Simulation summary

rock-salt ScS [Fm-3m], +1.6% uniaxial strain along [001] by r2SCAN => 300 K lattice-scattering resistivity along c 48.29 uOhm cm, electron-phonon coupling constant λ 1.075, electron mean free path λ (300 K) 2.253 nm [expt.: unstrained ScS (Fm-3m): resistivity = 20 μΩ cm (300 K); unstrained ScS (rocksalt, Fm-3m): electron–phonon coupling constant = 0.61 (ceramic, by McMillan's formula, specific heat with McMillan formula)]
hexagonal close-packed yttrium by PBEsol => 300 K lattice-scattering resistivity along c 32.61 uOhm cm, electron-phonon coupling constant λ 0.669, electron mean free path λ (300 K) 2.166 nm [expt.: resistivity = 35 μΩ cm (hexagonal, along c), electron–phonon coupling constant = 0.3 (α)]